{"formula": "ZrNi2Zn", "sg": "Fm-3m", "xc": "r2SCAN meta-GGA", "density [g/cm³]": 8.22, "cohesive energy [eV/atom]": 4.51, "states at Fermi level [per eV per atom]": 0.65}
{"formula": "LiMg2Tl", "sg": "Fm-3m", "xc": "r2SCAN meta-GGA", "density [g/cm³]": 5.24, "energy above competing phases [meV/atom]": 13, "cohesive energy [eV/atom]": 1.92, "states at Fermi level [per eV per atom]": 0.23}
{"formula": "tetragonal Ce₃Ni₂B₂N₃", "sg": "I4/mmm", "xc": "r2SCAN meta-GGA", "density [g/cm³]": 7.71, "energy above competing phases [meV/atom]": -6, "cohesive energy [eV/atom]": 6.03, "states at Fermi level [per eV per atom]": 0.60}
{"formula": "hexagonal LaZn₃P₃", "sg": "P6₃/mmc", "xc": "r2SCAN meta-GGA", "density [g/cm³]": 4.96, "energy above competing phases [meV/atom]": 7, "cohesive energy [eV/atom]": 3.40}
{"formula": "orthorhombic Li₂Y₃CuSn₃", "sg": "Amm2", "xc": "r2SCAN meta-GGA", "density [g/cm³]": 5.63, "cohesive energy [eV/atom]": 3.95, "states at Fermi level [per eV per atom]": 0.111}
{"formula": "B2 ScPt", "xc": "r2SCAN meta-GGA", "density [g/cm³]": 11.25, "cohesive energy [eV/atom]": 6.16, "states at Fermi level [per eV per atom]": 0.54}
{"formula": "TaWO5(ClO2)", "sg": "P-1", "xc": "r²SCAN+rVV10", "density [g/cm³]": 6.12, "energy above competing phases [meV/atom]": 111, "cohesive energy [eV/atom]": 5.75}
{"formula": "Li2Mg4Hf9N14", "sg": "R-3m", "xc": "r²SCAN+rVV10", "density [g/cm³]": 9.96, "energy above competing phases [meV/atom]": 20, "cohesive energy [eV/atom]": 6.51, "states at Fermi level [per eV per atom]": 0.06}
{"formula": "monoclinic Sr₂ZnTeO₆", "sg": "C2/m", "xc": "r2SCAN meta-GGA", "density [g/cm³]": 6.13, "energy above competing phases [meV/atom]": 6, "cohesive energy [eV/atom]": 4.67}
{"formula": "monoclinic AgMoO₂F₄", "sg": "C2/m", "xc": "r²SCAN+U", "density [g/cm³]": 4.24, "energy above competing phases [meV/atom]": 13}
{"formula": "Nb3In", "sg": "Pm-3n", "measured": "a = 5.303 Å (experimental column of Table I)", "xc": "r2SCAN meta-GGA", "density [g/cm³]": 8.733, "mean distance to the nearest neighbour [Å]": 2.733, "lattice constant a [Å]": 5.309, "mean distance from the In site to its 12 nearest neighbours [Å]": 2.968}
{"formula": "cubic Cs₄HF₃", "sg": "Pm-3m", "xc": "DFT (PBEsol)", "density [g/cm³]": 4.527, "mean distance to the nearest neighbour [Å]": 3.001, "lattice constant a [Å]": 6.003, "mean distance from F to its 6 nearest neighbours [Å]": 3.001, "mean distance from H to its 6 nearest neighbours [Å]": 3.001}
{"formula": "trigonal AgBiSe₂", "sg": "P-3m1", "measured": "AgBiSe2 (room-temperature phase, hexagonal, P-3m1): density = 7.94 g/cm³ (298 K, X-ray)", "xc": "r²SCAN+rVV10", "density [g/cm³]": 7.96, "energy above competing phases [meV/atom]": 27, "cohesive energy [eV/atom]": 3.08}
{"formula": "LiZrSn", "sg": "P63/mmc", "case": "no spin", "xc": "r2SCAN meta-GGA", "density [g/cm³]": 6.13, "cohesive energy [eV/atom]": 3.97, "states at Fermi level [per eV per atom]": 0.33}
{"formula": "double perovskite Ba₂ZnOsO₆", "xc": "r2SCAN meta-GGA", "density [g/cm³]": 7.85, "energy above competing phases [meV/atom]": -24, "cohesive energy [eV/atom]": 5.22, "states at Fermi level [per eV per atom]": 0.54}
{"formula": "trigonal LiY₂RuI₂", "sg": "P-3m1", "xc": "r²SCAN+rVV10", "density [g/cm³]": 5.57, "energy above competing phases [meV/atom]": 95, "cohesive energy [eV/atom]": 4.21, "states at Fermi level [per eV per atom]": 0.39}
{"formula": "U2As3", "sg": "Pnma", "xc": "DFT (PBE)", "density [g/cm³]": 10.19, "energy above competing phases [meV/atom]": 112, "cohesive energy [eV/atom]": 4.91, "states at Fermi level [per eV per atom]": 1.76}
{"formula": "Cs3Cu3Sb2", "sg": "C2/m", "xc": "HSEsol", "density [g/cm³]": 4.82, "energy above competing phases [meV/atom]": 91}
{"formula": "Na5LiAs", "sg": "P4/nmm", "xc": "DFT (PBE)", "density [g/cm³]": 1.53, "energy above competing phases [meV/atom]": 94, "cohesive energy [eV/atom]": 1.63, "states at Fermi level [per eV per atom]": 0.40}
{"formula": "Li2PdH3", "sg": "Pmma", "xc": "r2SCAN meta-GGA", "density [g/cm³]": 4.21, "energy above competing phases [meV/atom]": 17, "cohesive energy [eV/atom]": 2.78, "states at Fermi level [per eV per atom]": 0.10}
{"formula": "tetragonal Fr₂PoI₄Br₂", "sg": "I4/mmm", "xc": "r²SCAN+rVV10", "density [g/cm³]": 5.62, "energy above competing phases [meV/atom]": 8}
{"formula": "monoclinic Li₄SbS₂Br₃", "sg": "P2₁/m", "xc": "r2SCAN meta-GGA", "density [g/cm³]": 3.56, "energy above competing phases [meV/atom]": 32, "cohesive energy [eV/atom]": 3.20}
{"formula": "triclinic Fe₂VO₅", "sg": "P-1", "xc": "r2SCAN meta-GGA", "density [g/cm³]": 4.45, "energy above competing phases [meV/atom]": 75, "cohesive energy [eV/atom]": 5.49}
{"formula": "rhombohedral LiSc₄Se₅", "sg": "R-3m", "xc": "r²SCAN+rVV10", "density [g/cm³]": 4.79, "energy above competing phases [meV/atom]": 22, "cohesive energy [eV/atom]": 5.04, "states at Fermi level [per eV per atom]": 0.43}
{"formula": "SrAl2S4", "sg": "Cccm", "xc": "r2SCAN meta-GGA", "density [g/cm³]": 2.70, "energy above competing phases [meV/atom]": 9, "cohesive energy [eV/atom]": 4.66}
{"formula": "hexagonal ZrPdP", "sg": "P6₃/mmc", "xc": "r2SCAN meta-GGA", "density [g/cm³]": 7.53, "energy above competing phases [meV/atom]": 150, "cohesive energy [eV/atom]": 5.43, "states at Fermi level [per eV per atom]": 0.68}
{"formula": "B2 MgY", "measured": "a = 3.8 Å (cubic, phase in as-cast multiphase Mg-Ca-Mn-Zr-Y alloy, XRD)", "xc": "DFT (PBEsol)", "density [g/cm³]": 3.539, "mean distance to the nearest neighbour [Å]": 3.256, "lattice constant a [Å]": 3.759, "mean distance from the Y site to its 8 nearest neighbours [Å]": 3.256}
{"formula": "rhombohedral LiLa₂FeO₆", "sg": "R-3", "xc": "r²SCAN+U", "density [g/cm³]": 6.43, "energy above competing phases [meV/atom]": -29}
{"formula": "γ-CuBr", "measured": "density = 5 g/cm³, cohesive energy = 2.9 eV per atom", "xc": "r2SCAN meta-GGA", "density [g/cm³]": 5.27, "cohesive energy [eV/atom]": 2.94}
{"formula": "orthorhombic FeNiGe", "sg": "Pnma", "xc": "DFT (PBE)", "density [g/cm³]": 8.42, "energy above competing phases [meV/atom]": 67, "cohesive energy [eV/atom]": 4.61, "states at Fermi level [per eV per atom]": 0.78}
{"formula": "marcasite FeTe₂", "sg": "Pnnm", "measured": "density = 8.094 g/cm³ (300 K), cohesive energy = 3.02 eV per atom (atomization enthalpy at 298 K, from formation enthalpy)", "xc": "r2SCAN meta-GGA", "density [g/cm³]": 8.13, "energy above competing phases [meV/atom]": 25, "cohesive energy [eV/atom]": 3.13}
{"formula": "monoclinic Te₆O₁₁Cl₂", "sg": "P2₁", "measured": "Te6O11Cl2 (Cmcm): density = 5.52 g/cm³ (X-ray density)", "xc": "r2SCAN meta-GGA", "density [g/cm³]": 5.00, "energy above competing phases [meV/atom]": 34, "cohesive energy [eV/atom]": 3.50}